DFT results

Crystal & Space group & Method & Result & measured \\
\hline
CrIn$_{2}$KF$_{6}$ & Pnnm, no. 58 & HSE06 & sizes of the largest moments within atomic spheres (Cr) 2.44 μB & - \\
MnCs$_{2}$I$_{4}$ & P2$_{1}$/m, no. 11 & HSE06 & sizes of the largest moments within atomic spheres (Mn) 4.49 μB & - \\
Zn$_{2}$Ag$_{2}$F$_{7}$ & P-1, no. 2 & HSE06 & sizes of the largest moments within atomic spheres (Ag) 0.32 μB; sizes of the largest moments within atomic spheres (F) 0.13 μB & - \\
GeVO2 & C2/m & HSE06 & sizes of the largest moments within atomic spheres (V) 1.50 μB & - \\
InNiTe$_{2}$ & I-42d, no. 122 & HSE06 & sizes of the largest moments within atomic spheres (Ni) 0.93 μB & - \\
CoK$_{2}$O$_{3}$ & Cmcm, no. 63 & HSE06 & sizes of the largest moments within atomic spheres (Co) 2.12 μB; sizes of the largest moments within atomic spheres (O) 0.50 μB & - \\
NiCuLi$_{2}$O$_{4}$ & C2/c, no. 15 & HSE06 & sizes of the largest moments within atomic spheres (Ni) 0.91 μB & - \\
inverse spinel cobalt orthotitanate & Imma, no. 74 & HSE06 & sizes of the largest moments within atomic spheres (Co) 2.59 μB & Co2TiO4 (alloy, Fd-3m): ordered moment = 2.11 μB (for Co, 1.6 K, neutron powder diffraction) \\
TiBeRbSe$_{3}$ & P2$_{1}$/m, no. 11 & HSE06 & sizes of the largest moments within atomic spheres (Ti) 0.83 μB & - \\
MnSbF2 & R-3m & HSE06 & sizes of the largest moments within atomic spheres (Mn) 4.27 μB & - \\
MnCuRbBr$_{6}$ & C2, no. 5 & HSE06 & sizes of the largest moments within atomic spheres (Mn) 4.00 μB; sizes of the largest moments within atomic spheres (Cu) 0.57 μB & - \\
SrAg2RhF8 & P2/m & HSE06 & sizes of the largest moments within atomic spheres (Ag) 0.26 μB; sizes of the largest moments within atomic spheres (Rh) 0.15 μB & - \\
GeV$_{2}$I$_{6}$ & C2/m, no. 12 & HSE06 & sizes of the largest moments within atomic spheres (V) 2.71 μB & - \\
PdSbO$_{4}$ & I4$_{1}$md, no. 109 & HSE06 & sizes of the largest moments within atomic spheres (Pd) 0.68 μB & - \\
Nb9MoO25 & C2 & HSE06 & sizes of the largest moments within atomic spheres (Nb) 0.17 μB & - \\
chromium antimonate & Cmmm, no. 65 & HSE06 & sizes of the largest moments within atomic spheres (Cr) 2.47 μB & - \\
ScMn$_{3}$Bi$_{4}$O$_{12}$ & C2, no. 5 & HSE06 & sizes of the largest moments within atomic spheres (Mn) 3.36 μB & - \\
PdYF$_{6}$ & P-1, no. 2 & HSE06 & sizes of the largest moments within atomic spheres (Pd) 0.64 μB; sizes of the largest moments within atomic spheres (F) 0.10 μB & - \\
AgMn3I8 & C2/m & HSE06 & sizes of the largest moments within atomic spheres (Mn) 4.62 μB; sizes of the largest moments within atomic spheres (Ag) 0.14 μB & - \\
Nb$_{3}$Te$_{2}$Se$_{4}$ & P3m1, no. 156 & HSE06 & sizes of the largest moments within atomic spheres (Nb) 0.63 μB & - \\
Al$_{2}$Cu$_{2}$Ba$_{3}$F$_{16}$ & P2$_{1}$, no. 4 & HSE06 & sizes of the largest moments within atomic spheres (Cu) 0.82 μB & - \\
Li2CdNiF6 & R3 & HSE06 & sizes of the largest moments within atomic spheres (Ni) 1.76 μB & - \\
C6H20CoN2O12 & P-1 & HSE06 & sizes of the largest moments within atomic spheres (Co) 2.63 μB & - \\
CaNiNpO6 & C2/c & HSE06 & sizes of the largest moments within atomic spheres (Ni) 0.88 μB & - \\
Zr$_{4}$YO$_{9}$ & P1, no. 1 & HSE06 & sizes of the largest moments within atomic spheres (Zr) 0.17 μB & - \\
Ca$_{2}$KCs$_{3}$F$_{9}$ & P-3m1, no. 164 & HSE06 & sizes of the largest moments within atomic spheres (F) 0.16 μB & - \\
iron(III) fluoride & C2/m, no. 12 & HSE06 & sizes of the largest moments within atomic spheres (Fe) 4.12 μB & FeF3 (Fd-3m): ordered moment = 3.32 μB (for Fe, by neutron scattering) \\
VCa$_{5}$O$_{6}$ & C2/m, no. 12 & HSE06 & sizes of the largest moments within atomic spheres (V) 2.32 μB & - \\
GaMnRbF$_{6}$ & P312, no. 149 & HSE06 & sizes of the largest moments within atomic spheres (Mn) 4.29 μB & - \\
VYbLi$_{2}$F$_{8}$ & I-4, no. 82 & HSE06 & sizes of the largest moments within atomic spheres (V) 1.63 μB; sizes of the largest moments within atomic spheres (Yb) 0.99 μB & - \\
CrMg$_{2}$LaH$_{8}$ & P-3m1, no. 164 & HSE06 & sizes of the largest moments within atomic spheres (Cr) 0.74 μB & - \\
U$_{2}$RaFr$_{2}$O$_{7}$ & I4/mmm, no. 139 & HSE06 & sizes of the largest moments within atomic spheres (U) 0.83 μB & - \\